DFT results

r2SCAN+rVV10 gives As4TeSe2 (space group Cm) a calculated density of 5.53 g/cm³, an atomization energy per atom of 2.90 eV per atom and a DOS at EF of 0.025 per eV per atom.
r2SCAN predicts that Ag has a λep of 0.140 and a mean free path of electrons at 300 K of 49.40 nm. In the lab, it shows an electron–phonon coupling constant of 0.11 (tunnelling).
r2SCAN gives In5RhLa (space group P4/mmm) an E_form of -0.6 eV per atom.
GW (G0W0 from PBE) gives ordered AlP0.5Sb0.5 (space group P3m1) a calculated energy band gap of 0.9 eV.
r2SCAN gives rocksalt TiC (space group Fm-3m) a λep of 0.208 and a mean free path of electrons at 300 K of 23.17 nm.
MACE-MPA-0 (machine-learned potential) gives Nowotny–Juza ZnLiN a V/N of 10 Å3/atom. When it is measured, the volume is 9.67 Å³/atom (diffraction).
LDA gives H2Cd2O2BrCl (space group P3m1) (superlattice with a 2 + 2 repeat) a directional harmonic mean hole mass ⟨1/mh*⟩⁻¹ of 0.849 m_0.
r2SCAN+U predicts that ScMnO3 (space group R-3) has a calculated density of 4.43 g/cm³. As measured, ScMnO3 (hexagonal, LuMnO3 type, P63cm) has a density of 4.48 g/cm³ (X-ray).
r2SCAN+U predicts that Ni2BeOF4 (space group I4_1/amd) has a calculated density of 4.11 g/cm³ and a formation energy with respect to competing phases of 108 meV atom⁻¹.
r2SCAN gives CrLi3O4Cl (space group P4/nmm) a calculated density of 2.66 g/cm³, a formation energy with respect to competing phases of 15 meV atom⁻¹ and an atomization energy per atom of 4.43 eV per atom.
PBEsol+DMFT at 600 K with a fixed double counting, paramagnetic gives Cu2Co (space group P-3m1) (double counting: fixed, kelvin: 600) an Eg (DMFT, paramagnetic) of 0.0 eV, a DMFT quasiparticle mass enhancement m*/mb of 2.0, a DMFT-calculated electronic heat capacity coefficient per f.u. of 16.1 mJ/(mol K²), a largest long-lived local moment of the paramagnet along a single axis from dynamical mean-field theory of 0.8 μ_B and a max. local √⟨m_z²⟩ (DMFT) of 1.61 μ_B.
phonons alone in r2SCAN, at 300 K gives SnHf2B3 (space group P-6m2) an electron λ_mfp (300 K, r2SCAN) of 22.3 nm.